{"compound": "Cs2PbCl6", "space_group": "Fm-3m", "system": "-1.2% biaxial strain in the (001) plane", "method": "WC", "calculated Eg^dir [eV]": 1.292}
{"compound": "3C-SiC", "method": "revPBE+D3", "electron band mass [mₑ]": 0.30, "observed": "electron mass = 0.31 m_e (zincblende)"}
{"compound": "K2LaYO4", "space_group": "C2/m", "method": "r2SCAN", "formation enthalpy [eV per atom]": -2.92}
{"compound": "Sn(NH2)2", "space_group": "Cmc2_1", "method": "r²SCAN+rVV10", "theoretical density [g/cm^3]": 3.41, "energy relative to competing phases [meV atom⁻¹]": 84, "cohesive energy [eV per atom]": 3.40}
{"compound": "YB2C2", "space_group": "P4/mbm", "method": "r2SCAN", "atomic volume [Å^3/atom]": 10.2}
{"compound": "CaSn(BO3)2", "space_group": "R-3", "method": "a calculation of effective masses (r²SCAN on HSE06's structure, without spin-orbit coupling)", "hole effective mass in the lightest direction [mₑ]": 2.49, "maximum eigenvalue of the hole effective-mass tensor [mₑ]": 9.55, "vertical energy spacing from the valence band edge to the next band below [eV]": 0.32, "r2SCAN minimum direct CB1–CB2 splitting near the CBM [eV]": 2.68, "smallest energy separation to the next band among states near the valence band maximum [eV]": 0.02}
{"compound": "CaAl2Ga2", "space_group": "P-3m1", "method": "PET-OMAD-S (machine-learned potential)", "lowest ω_opt(Γ) (< 0 if imaginary) [cm^-1]": 106.8}
{"compound": "LiLuIn2", "space_group": "Fm-3m", "method": "r2SCAN", "modulus of rigidity (G) [GPa]": 24.6, "modulus of elasticity in tension [GPa]": 63}
{"compound": "LiZnNb3O9", "space_group": "P3c1", "method": "r2SCAN", "formation enthalpy [eV per atom]": -2.66}
{"compound": "C2ONSF", "space_group": "Pnma", "method": "r²SCAN+D4", "net magnetic moment μ [μB/atom]": 0.00}
{"compound": "YHfNbO6", "space_group": "Pc", "method": "r2SCAN", "theoretical density [g/cm^3]": 7.04, "energy relative to competing phases [meV atom⁻¹]": 42, "cohesive energy [eV per atom]": 7.31}
{"compound": "germanium containing 10^20.02 gallium atoms per cm³ and grown at 750 °C", "method": "r²SCAN", "remark": "an upper limit", "log10 of the compensating charge concentration in cm⁻³": 12}
{"compound": "In3Sb2As", "space_group": "P3m1", "method": "PBEsol", "theoretical density [g/cm^3]": 5.665, "mean nearest-neighbor separation [Å]": 2.726, "length of lattice vector a [Å]": 4.507, "c [Å]": 11.04, "⟨dNN⟩ (Sb site, 4-fold coordination) [Å]": 2.795}
{"compound": "Ir2Te3", "space_group": "Pbcn", "method": "r²SCAN+rVV10", "calculated energy band gap [eV]": 0.00}
{"compound": "Nb2TcAl", "space_group": "Fm-3m", "method": "PBEsol", "theoretical density [g/cm^3]": 8.06, "DOS(EF) [per eV per atom]": 1.02}
{"compound": "Hf3TaSi8", "space_group": "C222", "system": "point defect Vac_Hf^{0} (next to 2 Hf, 10 Si and 2 Ta), supercell of 24 atoms", "method": "LAK", "density of states N(E) averaged over approximately EF ± 0.4 eV [states/eV per atom]": 0.306}
{"compound": "TiTa3", "space_group": "Cmmm", "system": "constrained to the TiMo3 lattice", "method": "PBE", "density of states N(E) averaged over approximately EF ± 0.2 eV [states/eV per atom]": 1.405, "avg. Fermi velocity vF [10⁵ m/s]": 3.955}
{"compound": "UV2O6", "space_group": "P-31m", "method": "r²SCAN+U", "volume increase of the H-filled structure relative to the unfilled host [%]": 5.2, "average H binding energy at interstitial sites [eV per atom]": 1.01, "inserted H per f.u.": 1, "energy above competing phases after full H insertion [meV atom⁻¹]": 24, "mean hydrogen binding energy in the H-filled host [eV]": 1.01}
{"compound": "CsInSiS4", "space_group": "C2", "method": "r²SCAN+rVV10", "energy relative to competing phases [meV atom⁻¹]": 29}
{"compound": "Li2NbO2F", "space_group": "P6_3/mmc", "method": "PBEsol", "calculated lowest direct bandgap [eV]": 1.89}
{"compound": "W2MoO9", "space_group": "Cmmm", "method": "PBE", "length of lattice vector a [Å]": 5.415, "unit-cell edge length b [Å]": 16.24, "c [Å]": 3.828, "theoretical density [g/cm^3]": 5.995, "mean nearest-neighbor separation [Å]": 1.912, "shortest bond length from O to its first coordination sphere [Å]": 1.907}
{"compound": "RaPd2P2", "space_group": "P4/mmm", "method": "PBEsol", "ωln [meV]": 14.0, "electron–phonon coupling constant times mean square phonon energy [meV²]": 144}
{"compound": "K3Fe2O4", "space_group": "Fddd", "method": "r2SCAN", "maximum local moment m_max [Bohr magnetons]": 3.35, "volume magnetization μ0M [T]": 0.00, "FM stabilisation energy against the most favourable competing order [meV per magnetic atom]": -156}
{"compound": "NaPF6", "space_group": "Fm-3m", "system": "ε_biax = +4.5% in the (001) plane", "method": "PBEsol", "atomic volume [Å^3/atom]": 16.3, "observed": "unstrained NaPF6 (Fm-3m): volume = 13.79 Å³/atom (diffraction)"}
{"compound": "Hf2ZrTiN4", "space_group": "I-4m2", "method": "r2SCAN", "density of states N(E) averaged over approximately EF ± 0.2 eV [states/eV per atom]": 0.347, "modulus of rigidity (Hill average) [GPa]": 171.0, "polycrystalline Young's modulus (Hill) [GPa]": 424.6, "elastic tensor component C11 [GPa]": 583.8, "elastic tensor component C12 [GPa]": 122.2, "elastic tensor component C13 [GPa]": 119.7}
{"compound": "MgAs2P2", "space_group": "P2_1/c", "method": "r2SCAN", "static relative permittivity": 12.8}
{"compound": "Ag2NiF6", "space_group": "C2/m", "method": "r²SCAN+U", "remark": "the magnetic order is undecided", "maximum local moment m_max [Bohr magnetons]": 1.65, "volume magnetization μ0M [T]": 0.00, "magnitude of the spin polarisation P at the Fermi energy [%]": 100, "FM stabilisation energy against the most favourable competing order [meV per magnetic atom]": 2}
{"compound": "Rb4K2Kr3Te3", "space_group": "I4/mmm", "method": "r2SCAN", "theoretical density [g/cm^3]": 3.62, "energy relative to competing phases [meV atom⁻¹]": 40, "cohesive energy [eV per atom]": 1.85}
{"compound": "Mn2ZrN4", "space_group": "Fd-3m", "method": "r2SCAN", "maximum local moment m_max [Bohr magnetons]": 2.70, "volume magnetization μ0M [T]": 0.92, "FM stabilisation energy against the most favourable competing order [meV per magnetic atom]": 3.4}
{"compound": "HfTiN2", "space_group": "P4/nmm", "method": "PBEsol", "lowest ω_opt(Γ) (< 0 if imaginary) [cm^-1]": 116.9, "phonon-limited in-plane resistivity ρab at 300 K [μΩ cm]": 23.48, "phonon-limited electrical resistivity ρc at 300 K [μΩ cm]": 27.21, "electron-phonon coupling constant λ": 1.005, "electronic mean free path ℓ at 300 K [nm]": 3.401}
{"compound": "Rb2AgAsCl6", "space_group": "I4/m", "method": "r²SCAN+rVV10", "atomic volume [Å^3/atom]": 26.8}
{"compound": "TmMg3", "space_group": "P6_3/mmc", "system": "spin-restricted", "method": "r2SCAN", "theoretical density [g/cm^3]": 4.10, "DOS(EF) [per eV per atom]": 0.858}